népouite (Ni₃Si₂O₉H₄) (P31m) was studied in r2SCAN+U, where its mass density equals 3.57 g/cc and its decomposition energy (negative if stable) equals -13 meV per atom.
Within r²SCAN, PtCuF₆ (P-1) is found to have a formation energy per atom of -1.66 eV/atom.
BeZnS2 (P-4m2) (-0.5% uniaxial strain along [100]) was studied in r2SCAN0, where its calculated band gap equals 4.99 eV.
Within DFT-LDA, AlNaSi (P4/nmm) (at 4 GPa) is found to have a calculated band gap of 0.00 eV. Measurements on AlNaSi (P4/nmm) at ambient pressure find a band gap of 0 eV (a metal, no gap).
NpCm2Si2 (P4/mbm) was studied in r²SCAN, where its formation energy per atom equals -0.56 eV/atom.
Within r2SCAN+rVV10, GdNa₃F₆ (P2₁/m) is found to have a calculated smallest direct gap of 6.29 eV.
Pd₃K₂S₄ (Fmmm) was studied in r2SCAN+rVV10, where its mass density equals 4.26 g/cc, its decomposition energy (negative if stable) equals -13 meV per atom and its energy of cohesion equals 3.88 eV/atom.
YAlB₂O₆ (R-3) was studied in G0W0 from r2SCAN, where its smallest vertical quasi-particle gap at the G₀W₀ level with an r²SCAN reference equals 8.93 eV and its G₀W₀/r²SCAN gap difference E_g(direct) − E_g(fundamental) equals 0.12 eV.
the sulfur–gallium complex in a silicon layer of thickness 1.9 µm and dopant density 2×10¹⁴ cm⁻³ was studied in VASP (PBE, one k-point), where its first level above the VBM equals 0.685 eV and its energy of the last level below the conduction-band edge equals 0.469 eV.
PbSi₅N₈ (R-3m) (+0.75% biaxial strain in the (0001) plane) was studied in GFN1-xTB (tight binding), where its strain energy per atom equals 1.579 meV per atom and its mean biaxial stress (tension positive) equals 3.397 GPa.
Cs2SiS3 (C2/m) was studied in HSEsol, where its magnetic moment per atom equals 0.00 μ_B/atom.
RbTlBi2S4 (P2/m) was studied in r²SCAN, where its magnetic moment per atom equals 0.00 μ_B/atom.
Within r2SCAN+rVV10, BaSbS₂F (Pmn2₁) is found to have an atomic volume of 24.8 Å³/atom.
H₃F₆N (R-3) was studied in r2SCAN+D3, where its magnetic moment per atom equals 0.00 μ_B/atom.
YNi3As2 (C2/m) was studied in r²SCAN, where its mass density equals 7.81 g/cc, its energy of cohesion equals 4.73 eV/atom and its Fermi-level density of states equals 0.48 per eV per atom.
Within r²SCAN, GeI2 (Fd-3m) is found to have a mass density of 4.84 g/cc, a decomposition energy (negative if stable) of -13 meV per atom and an energy of cohesion of 2.44 eV/atom. Experiment gives GeI2 (P-3m1) a cohesive energy of 2.31 eV per atom (heats of formation).
Within DFT-LDA, delafossite InAgO₂ (R-3m) (remark: doubtful: the gap is so narrow that the bands may be inverted) is found to have a direction-averaged hole mass m_h (harmonic mean) of 0.742 m0.
Within GGA-PBE, PbIBr (I4/m) is found to have a formation energy per atom of -0.80 eV/atom.
Within evGW0 from r2SCAN, orthorhombic ZnSiN2 (Pna21) is found to have an evGW0 direct band gap of 5.80 eV.
CuMn₂Ge (P4/nmm) was studied in r2SCAN+rVV10, where its highest magnetic moment on any atom equals 3.72 μ_B, its μ_0M equals 0.26 T, its abs(P(E_F)) equals 23 % and its min(E_non-FM) − E_FM equals -76 meV per magnetic atom.
Within GGA-PBEsol, B2 GaNi (Pm-3m) is found to have a second-order elastic constant C44 of 94.94 GPa, a directionally averaged bare plasma frequency of 7.289 eV, a ρ × λ (directional average) of 7.001 10⁻¹⁶ Ω m² and a Poisson's ratio (Voigt–Reuss–Hill average) of 0.375.
Within r²SCAN, BaTeF6 (Pm) is found to have an elastic shear modulus of 10.6 GPa and a tensile modulus of 29 GPa.
Within r²SCAN, Al3BC (P63/mmc) is found to have a formation energy per atom of -0.19 eV/atom.
BiSc₂ (P6₃/mmc) (no spin) was studied in r²SCAN, where its bulk modulus equals 67 GPa.
Within PBE+D3, In2SeS (P-6m2) (+0.8% biaxial strain in the (0001) plane) (remark: doubtful: the gap is so narrow that the bands may be inverted) is found to have a direction-averaged hole mass m_h (harmonic mean) of 0.102 m0.
Cu₂Ba (P6/mmm) was studied in PBEsol with the coupling to phonons, where its electronic heat capacity coefficient γ_el equals 3.62 mJ/(mol K²).
Within PET-OMAD-S (machine-learned potential), CdMgSe₂ (R3m) is found to have a bulk modulus of 49 GPa.
MnBa₂Rb₅Si₂ (Amm2) was studied in r²SCAN, where its mass density equals 2.34 g/cc, its decomposition energy (negative if stable) equals 42 meV per atom, its energy of cohesion equals 2.23 eV/atom and its Fermi-level density of states equals 0.56 per eV per atom.
Within the Bethe-Salpeter equation (on r2SCAN's bands, from G0W0's gap), Sn₂K₃O₃Br (P-3m1) (gap: G0W0) is found to have a calculated energy of the lowest optically active exciton (with E_g from G0W0) of 3.71 eV.
Within r²SCAN, Ag2Te (Cmcm) is found to have an ion-clamped dielectric constant (r²SCAN) of 8.83. When Ag2Te (α, monoclinic, P21/c) is measured, the electronic permittivity is 16.
Within HSE, Cs₃Ta₃O₁₂B₂ (P31m) is found to have a calculated band gap of 4.41 eV.
Within r2SCAN+rVV10, LiAlO₄H₄ (P2₁) is found to have a magnetic moment per atom of 0.00 μ_B/atom.